First-principles data

| Formula | Space group | Case | experimental value | Method | Remark | Result |
|---|---|---|---|---|---|---|
| monoclinic Ba$_8$CuN$_2$ | C2/m | - | - | r2SCAN+rVV10 | - | minimum barium–nitrogen bond distance d$_{min}$ 2.47 angstrom; minimum barium–copper bond distance d$_{min}$ 3.18 angstrom |
| hexagonal iron germanide | P6/mmm | uniaxial strain ε = -3% along [0001] | unstrained FeGe (hexagonal, P6/mmm): ordered moment = 1.67 μB (for Fe, 4.2 K) | r2SCAN+SOC | - | density of states N(E) averaged over approximately E$_F$ ± 0.2 eV 0.536 states/eV per atom; maximum atom-resolved spin moment 2.291 μB; magnitude of the largest atomic orbital magnetic moment 0.045 μB |
| triclinic Sb$_2$SeTe$_2$ | P-1 | Br$_\text{Se}$ defect (6-fold site), sublattice concentration 1/6 | undoped Sb2SeTe2 (R-3m): band gap = 0.34 eV (296 K, optical transmission) | HSE06+D3(BJ) | - | computed widest gap in the density of states around E$_F$ 0.261 eV; computed gap between the highest occupied and lowest unoccupied levels 0.000 eV |
| orthorhombic YNiAl$_3$ | Pnma | - | - | DFT (r2SCAN) | - | real part of the dielectric constant at a wavelength of 633 nm -0.23; imaginary part of the dielectric function at 633 nm 19 |
| hexagonal SrRh$_3$Ga$_2$ | P6/mmm | - | - | DFT (r2SCAN) | metallic, and in good metals electrons carry most of the heat | Pugh's ratio B/G 2.04; longitudinal sound velocity v$_L$ 5.13 km/s; sound velocity v$_T$ (shear mode) 2.80 km/s; average sound velocity 3.12 km/s; Θ$_D$ 357 K; minimum lattice contribution to the thermal conductivity 0.88 W/(m·K) |
| ordered Hf$_{0.5}$Zr$_{0.5}$O$_2$ | Pc | Ta$_\text{Hf}$-Y$_\text{Zr}$ associate, alloy in an ordered configuration | - | PBE0 | some electrons of Ta_Hf–Y_Zr(-3) may be the host's own | complex binding energy (Ta$_\text{Hf}^{2-}$ + Y$_\text{Zr}^{-}$ ⇌ (Ta$_\text{Hf}$–Y$_\text{Zr}$)$^{3-}$, energy cost of separating the pair) -0.04 eV |
| trigonal La$_6$CoSn$_2$S$_{14}$ | P3 | - | - | r2SCAN shifted to the HSE06 gap | - | n$_o$(589 nm) 2.48; c-axis refractive index at 589 nm 2.47 |
| orthorhombic BaSe$_3$ (barium triselenide) | Cmcm | (001)-oriented surface, 11.7 Å slab | - | DFT (LDA) | - | surface IP 4.73 eV |
| orthorhombic RhGa$_6$ | Ccce | - | - | DFT (PBEsol) | - | formation energy -0.26 eV/atom |
| orthorhombic YBiGeO$_5$ | Pbca | - | - | DFT (r2SCAN) | - | average Bader volume of Y 12.4 Å3; average Bader volume of Bi 20.4 Å3; average Bader volume of Ge 7.8 Å3; average Bader volume of O 14.5 Å3 |
| (100) monoclinic Ba$_2$Cu(BO$_3$)$_2$ surface | C2/m | top layer Ba, then O | - | DFT (r2SCAN) | - | computed surface band gap 1.79 eV |
| monoclinic Si (silicon) | P2$_1$/m | - | Si (Fd-3m): refractive index = 3.44 (bulk) | r2SCAN shifted to the HSE06 gap | - | RI at 589 nm (along b) 3.85; refractive index at 589 nm for light polarized at 34° to a 3.88; principal refractive index at 589 nm (axis inclined 19° to c) 4.20 |
| rhombohedral AgAsO$_3$ | R-3 | - | - | DFT (r2SCAN) | - | computed bandgap energy 1.02 eV |
| tetragonal Cu$_2$FeGeS$_4$ | I-4 | - | - | DFT (r2SCAN) | - | magnetic moment 0.00 μB/atom |
| La8Bi5Sb | I-4 | - | - | r2SCAN+rVV10 | - | magnetic moment 0.34 μB/atom |
| hexagonal Sc$_3$CoAl$_3$Ge$_2$ | P-62m | - | - | GAM | - | computed bandgap energy 0.00 eV |
| orthorhombic LaY$_2$Co | Cmcm | - | - | DFT (r2SCAN) | - | cobalt electric field gradient (V$_{zz}$) -5.56 ×10²¹ V/m²; cobalt electric field gradient (EFG) asymmetry parameter 0.63; absolute value of eQV_zz/h at the cobalt nucleus 56.4 MHz; highest NQR transition frequency for Co 11.6 MHz |
| monoclinic KAc$_2$(IO$_6$)(O$_2$) | P2/m | - | - | DFT (r2SCAN) | - | iodine electric field gradient (V$_{zz}$) -3.47 ×10²¹ V/m²; iodine electric field gradient (EFG) asymmetry parameter 0.21; absolute value of eQV_zz/h at the iodine nucleus 57.7 MHz; highest NQR transition frequency for I 17.2 MHz |
| Rb2Zn2F7 | Cmmm | - | - | DFT (r2SCAN) | - | average partial charge on rubidium by Bader partitioning 0.92 e; average partial charge on zinc by Bader partitioning 1.62 e; average partial charge on fluorine by Bader partitioning -0.73 e |
| tetragonal BaTi$_2$As$_2$ | I4/mmm | - | - | DFT (r2SCAN) | - | formation energy -1.08 eV/atom |
| rhombohedral PtSnS | R3 | - | - | DFT (r2SCAN) | - | computed bandgap energy 0.27 eV |
| tetragonal TaRhNiLi | I-4m2 | using the TaRhNiCu cell parameters | - | MACE-MPA-0 (machine-learned potential) | - | lowest Γ-point phonon frequency excluding acoustic modes (imaginary reported as negative) 128.1 1/cm |
| KFeBP2O8(OH) | P21/c | - | - | r2SCAN+U | - | elastic constant C$_{11}$ 101 GPa; elastic constant C$_{12}$ 21.3 GPa; elastic constant C$_{13}$ 35.4 GPa; elastic constant C$_{22}$ 59.7 GPa; elastic constant C$_{23}$ 31.3 GPa; elastic constant C$_{33}$ 118 GPa |
| GeSi3 | P31m | P substituting for Ge (site 2 of 2), 16.7% P | - | DFT (PBEsol) | - | computed gap between the highest occupied and lowest unoccupied levels 0.000 eV |
| tetragonal Pd$_2$ScO$_4$ | I4$_1$/a | - | - | DFT (r2SCAN) | - | interband contribution to ε$_2$ at 0.5 eV 1.0; interband contribution to ε$_2$ at 0.75 eV 1.8; interband contribution to ε$_2$ at 1 eV 2.8; interband contribution to ε$_2$ at 1.25 eV 3.6; interband contribution to ε$_2$ at 1.5 eV 3.4; interband contribution to ε$_2$ at 2 eV 2.6 |
| orthorhombic IrAlO$_4$ | Pmmn | - | - | MACE-MPA-0 (machine-learned potential) | - | formation energy -1.80 eV/atom |
| Im-3m Li(100) on P4/nmm ZrSiS(001) | - | - | - | r2SCAN+rVV10 | - | ideal work of separation 1.20 J/m^2; minimum atom–atom distance between film and substrate 2.44 angstrom; contact potential difference -1.81 eV |
| ScPt2Zn4 | P42/mnm | - | - | DFT (r2SCAN) | - | volume per atom 15.9 Å^3/atom |
| Be$_3$Os on an amorphous ZrO$_2$ substrate | - | - | - | r2SCAN with HSE06 band edges | a learned potential made the glass; doubtful | p-type Schottky barrier height 4.159 eV |
| cubic CaMgIn$_2$ | Fm-3m | - | - | DFT (r2SCAN) | - | average vibrational frequency of the calcium atoms 164 1/cm; average vibrational frequency of the magnesium atoms 162 1/cm; average vibrational frequency of the indium atoms 79 1/cm |
| Sr2PdO3 | Immm | (110) surface, ending in half a plane of O over Sr2PdO2, from the bulk band edges | - | hybrid DFT (HSE06) | - | surface IP 5.04 eV |
| orthorhombic ordered CsPbICl$_{1.5}$Br$_{0.5}$ | Amm2 | [100], [001] shear strain component = +3.6% | - | CAM-B3LYP | - | lowest Γ-point phonon frequency excluding acoustic modes (imaginary reported as negative) 10.44 1/cm |